Simulation summary

CsAsO3 (Pbcm) by DFT-HSE06 → computed smallest direct band-gap energy Eg,dir 5.16 eV
TlBCl4 (P-42_1c) by DFT-HSE06 → computed smallest direct band-gap energy Eg,dir 5.77 eV, computed band-gap energy (incl. SOC) 5.29 eV, computed minimum vertical band gap in the presence of SOC 5.31 eV
GeSiO4 (I-4) by DFT-HSE06 → computed smallest direct band-gap energy Eg,dir 6.88 eV, computed band-gap energy (incl. SOC) 6.79 eV
Ga4GeSb2Te (I-42m) by r2SCAN+rVV10 → computed smallest direct band-gap energy Eg,dir 0.54 eV
monoclinic lithium metavanadate by DFT-HSE06 → computed smallest direct band-gap energy Eg,dir 4.78 eV; vs experimental value: band gap 3.1 eV (powder, 295 K, diffuse reflectance)
Na2WO4 (Fd-3m) by B3LYP → computed smallest direct band-gap energy Eg,dir 6.98 eV
zircon-type lutetium vanadate (I4_1/amd), on the r2SCAN structure by LC-ωPBE → computed smallest direct band-gap energy Eg,dir 9.94 eV; vs experimental value: band gap 3.76 eV (optical absorption)
clinopyroxene CaFeSi2O6 by LAK → computed smallest direct band-gap energy Eg,dir 0.98 eV
Cs2Pt3Se4 (Fmmm) by DFT-HSE06 → computed smallest direct band-gap energy Eg,dir 2.39 eV, computed band-gap energy (incl. SOC) 2.20 eV
zirconium(IV) silicate (ZrSiO4) (I4_1/amd) by PBE0 → computed smallest direct band-gap energy Eg,dir 7.56 eV, calculated density 4.66 g/cc, energy relative to the most stable decomposition products -22 meV per atom; vs experimental value: density 4.7 g/cm³ (α)
SnS2O6F2 (P2_1/c) by DFT-HSE06 → computed smallest direct band-gap energy Eg,dir 5.80 eV
Cs2LiIrH6 (P-3m1) by DFT-HSE06 → computed smallest direct band-gap energy Eg,dir 4.49 eV, computed band-gap energy (incl. SOC) 4.12 eV, computed minimum vertical band gap in the presence of SOC 4.19 eV
CaCdSi2O6 (P-1) by DFT-HSE06 → computed smallest direct band-gap energy Eg,dir 5.43 eV, computed band-gap energy (incl. SOC) 5.31 eV
aluminium orthovanadate (AlVO4) (C222_1) by DFT-r2SCAN → computed smallest direct band-gap energy Eg,dir 3.77 eV
PaI4Cl (I4/m) by DFT-HSE06 → computed smallest direct band-gap energy Eg,dir 2.43 eV, computed band-gap energy (incl. SOC) 2.00 eV, computed minimum vertical band gap in the presence of SOC 2.08 eV
Tm4MgC2S2Br2 (P-3m1) by DFT-HSE06 (remark: 4f levels left out) → computed smallest direct band-gap energy Eg,dir 1.53 eV, computed band-gap energy (incl. SOC) 1.32 eV
ZnMnIn4Se8 (P-4) by DFT-HSE06 → computed smallest direct band-gap energy Eg,dir 1.99 eV
Cs4Hg3Br10 (I4/mmm) by DFT-HSE06 → computed smallest direct band-gap energy Eg,dir 1.36 eV, computed band-gap energy (incl. SOC) 0.09 eV, computed minimum vertical band gap in the presence of SOC 1.16 eV
Rb2Zn5Sb4 (Cmcm) by DFT-HSE06 → computed smallest direct band-gap energy Eg,dir 0.60 eV, computed band-gap energy (incl. SOC) 0.00 eV, calculated density 5.47 g/cc, energy relative to the most stable decomposition products -9 meV per atom
Zn2InPN4 (Pmn21) by DFT-HSE06 → computed smallest direct band-gap energy Eg,dir 2.88 eV, computed band-gap energy (incl. SOC) 2.86 eV
CsSmTe2 (R-3m) by DFT-HSE06 (remark: 4f levels left out) → computed smallest direct band-gap energy Eg,dir 2.70 eV, computed band-gap energy (incl. SOC) 1.56 eV, computed minimum vertical band gap in the presence of SOC 2.45 eV
Cs2Ac2NpS6 (C2/m) by r2SCAN+rVV10 → computed smallest direct band-gap energy Eg,dir 1.48 eV, computed band-gap energy (incl. SOC) 1.30 eV
C8H6O4S2W (P-1) by DFT-HSE06 → computed smallest direct band-gap energy Eg,dir 2.53 eV, computed band-gap energy (incl. SOC) 2.53 eV, computed minimum vertical band gap in the presence of SOC 2.53 eV
IrAsP (P2_1) by DFT-r2SCAN → computed smallest direct band-gap energy Eg,dir 1.47 eV, computed band-gap energy (incl. SOC) 0.79 eV
FrAsP2O8 (P-3) by DFT-HSE06 → computed smallest direct band-gap energy Eg,dir 5.56 eV, computed band-gap energy (incl. SOC) 5.35 eV, computed minimum vertical band gap in the presence of SOC 5.52 eV
RbYSiS4 (P2_1) by DFT-HSE06 → computed smallest direct band-gap energy Eg,dir 3.95 eV
ZnPt3O6 (Cmmm) by DFT-HSE06 → computed smallest direct band-gap energy Eg,dir 1.28 eV
SrCa3Hf4O12 (Pm) by r2SCANh → computed smallest direct band-gap energy Eg,dir 5.87 eV, calculated density 7.17 g/cc, energy relative to the most stable decomposition products 8 meV per atom
2H-LiNbSe2 (P63/mmc) by DFT-HSE06 → computed smallest direct band-gap energy Eg,dir 1.66 eV, computed band-gap energy (incl. SOC) 1.00 eV
La3YTe6 (P2_1/c) by DFT-HSE06 → computed smallest direct band-gap energy Eg,dir 2.00 eV, computed band-gap energy (incl. SOC) 1.45 eV, computed minimum vertical band gap in the presence of SOC 1.75 eV
RbK2AgF6 (P2_1/c) by DFT-HSE06 → computed smallest direct band-gap energy Eg,dir 4.02 eV
Li2MoO3(TeO3) (P2_1/c), on the r2SCAN structure by DD-r2SCANH with spin-orbit coupling → computed smallest direct band-gap energy Eg,dir 5.31 eV